{"compound": "CuTiTeO6", "space_group": "C2/c", "method": "DFT (r2SCAN)", "net moment [μB per atom]": 0.00}
{"compound": "IrNi5Hf2", "space_group": "#55", "method": "DFT (r2SCAN)", "net moment [μB per atom]": 0.02}
{"compound": "Sr2MnZrO6", "space_group": "I4/m", "method": "r2SCAN+U", "net moment [μB per atom]": 0.00}
{"compound": "CoV2H6", "space_group": "#139", "method": "DFT (r2SCAN)", "net moment [μB per atom]": 0.00}
{"compound": "La10US16", "space_group": "P-4", "method": "DFT (r2SCAN)", "net moment [μB per atom]": 0.12}
{"compound": "CuNi2MnN", "space_group": "#123", "method": "DFT (r2SCAN)", "remark": "not the ground state", "net moment [μB per atom]": 0.84}
{"compound": "GaSr2AsN", "space_group": "#11", "method": "DFT (r2SCAN)", "net moment [μB per atom]": 0.08}
{"compound": "Cs3B2C6", "space_group": "#166", "method": "r2SCAN+rVV10", "remark": "the magnetic order is undecided", "net moment [μB per atom]": 0.05}
{"compound": "Ta3WMn2", "system": "(101) film, about 12 Å thick ({310} on the underlying cubic axes), with Fe for the outermost Mn", "method": "DFT (r2SCAN)", "net moment [μB per atom]": 0.26}
{"compound": "Co2FeB4", "space_group": "#71", "method": "HISS", "net moment [μB per atom]": 0.59}
{"compound": "RuTl3Br2F6", "space_group": "#12", "method": "DFT (r2SCAN)", "net moment [μB per atom]": 0.00}
{"compound": "L12 Ni3Fe", "space_group": "#221", "method": "DFT (r2SCAN)", "net moment [μB per atom]": 1.33, "experimental value": "saturation moment per atom = 1.183 μB (magnetic induction)"}
{"compound": "VCrS3", "space_group": "#11", "method": "DFT (r2SCAN)", "net moment [μB per atom]": 0.00}
{"compound": "RhLa2NaO6", "space_group": "#14", "method": "DFT (r2SCAN)", "net moment [μB per atom]": 0.20}
{"compound": "Ga5CoGd", "space_group": "#123", "method": "DFT (r2SCAN)", "net moment [μB per atom]": 0.00}
{"compound": "La13Zn2", "space_group": "P-1", "method": "DFT (r2SCAN)", "net moment [μB per atom]": 0.00}
{"compound": "Pt4UB", "space_group": "#191", "system": "(11-20) biaxial strain, ε_∥ = +1.5%, ε_⊥ = 0", "method": "hybrid DFT (HSE06)", "remark": "doubtful: the cells may be in different spin or electronic states, so their differences needn't come from the stated change", "net moment [μB per atom]": 0.36}
{"compound": "WMnMg2N4", "space_group": "#156", "method": "DFT (r2SCAN)", "net moment [μB per atom]": 0.00}
{"compound": "Cs4BiCu6SbF22", "space_group": "Cm", "method": "hybrid DFT (HSE06)", "remark": "the magnetic order is undecided", "net moment [μB per atom]": 0.06}
{"compound": "WMnMg2O6", "space_group": "#14", "method": "r2SCAN+U", "net moment [μB per atom]": 0.00}
{"compound": "Pt2CoGe", "space_group": "Fmmm", "method": "DFT (r2SCAN)", "net moment [μB per atom]": 0.00}
{"compound": "Y6NiPd2", "space_group": "P21/c", "method": "DFT (r2SCAN)", "net moment [μB per atom]": 0.10}
{"compound": "Pd2S", "space_group": "#42", "method": "r2SCAN+rVV10", "net moment [μB per atom]": 0.00}
{"compound": "PuCs2O4", "space_group": "#139", "method": "r2SCAN+U", "net moment [μB per atom]": 0.00}